DFT results

Formula & Space group & System & Functional & Remark & Highest phonon wavenumber at q = 0 (without LO–TO splitting) [1/cm] & expt. \\
\hline
TiZrTe$_{4}$ & P2/m & -3% [001] uniaxial strain & BEEF-vdW & without LO-TO splitting & 229 & - \\
SrZnAsO$_{5}$H & P2$_{1}$2$_{1}$2$_{1}$ & - & r2SCAN & without LO-TO splitting & 3494 & - \\
epsilon-FeSi & P213 & - & BLYP & without LO-TO splitting & 432 & highest zone-centre phonon = 454 cm⁻¹ (cubic B20, single crystal, 4 K, far-infrared reflectivity) \\
Zn$_{3}$Li$_{5}$NaS$_{6}$ & P31m & - & r2SCAN & without LO-TO splitting & 458 & - \\
SrBaNa$_{2}$Sb$_{2}$ & P$\bar{4}$m2 & - & r2SCAN+D3(BJ) & without LO-TO splitting & 165 & - \\
CdRbSbBr3Cl3 & #1 & -0.8% uniaxial strain along [100] & PBEsol & without LO-TO splitting & 227 & - \\
Ba3SrCa2W2O12 & P1 & - & r2SCAN & without LO-TO splitting & 827 & - \\
MoTi$_{3}$N$_{4}$ & Pm$\bar{3}$m & - & r2SCAN & has imaginary modes; without LO-TO splitting & 542 & - \\
CuAuPt$_{4}$ & P4/mmm & - & PBEsol & without LO-TO splitting & 234 & - \\
potassium lead chloride & P2$_{1}$/c & - & r2SCAN+rVV10 & without LO-TO splitting & 221 & - \\
Hf$_{2}$SeS & Imma & - & BEEF-vdW & without LO-TO splitting & 298 & - \\
Zn$_{5}$Sc & F$\bar{4}$3m & - & PBEsol & without LO-TO splitting & 294 & - \\
Nd(HF)(BF4)2F & P21/m & - & r2SCAN & without LO-TO splitting & 3285 & - \\
InY$_{2}$CaO & P4/mmm & - & LDA & without LO-TO splitting & 417 & - \\
Ta$_{4}$W$_{3}$Nb$_{2}$ & P$\bar{3}$m1 & lattice parameters set to Nb$_{2}$W$_{3}$Mo$_{4}$ values & SevenNet-0 (machine-learned potential) & without LO-TO splitting & 190 & - \\
gadolinium orthoniobate & P2/c & - & r2SCAN & without LO-TO splitting & 799 & - \\
HfNbP$_{3}$O$_{12}$ & R3c & - & r2SCAN & without LO-TO splitting & 1295 & - \\
RhRb$_{3}$H$_{6}$ & Fm$\bar{3}$m & -2.4% [110] uniaxial strain & r2SCAN & without LO-TO splitting & 1947 & - \\
anatase hafnium(IV) oxide & - & - & PBEsol & without LO-TO splitting & 659 & HfO2 (P21/c): highest zone-centre phonon = 773 cm⁻¹ (Raman scattering) \\
Ga$_{5}$PAs$_{4}$ & I$\bar{4}$m2 & - & PBEsol & without LO-TO splitting & 349 & - \\
Mo$_{2}$ScTlO$_{8}$ & P$\bar{3}$m1 & - & r2SCAN & without LO-TO splitting & 983 & - \\
SnCdAg$_{2}$SeS$_{3}$ & Cm & - & r2SCAN+rVV10 & without LO-TO splitting & 337 & - \\
CsSbI$_{6}$ & R$\bar{3}$m & - & r2SCAN & without LO-TO splitting & 139 & - \\
Mg$_{3}$Zn & P$\bar{6}$m2 & - & r2SCAN & without LO-TO splitting & 262 & - \\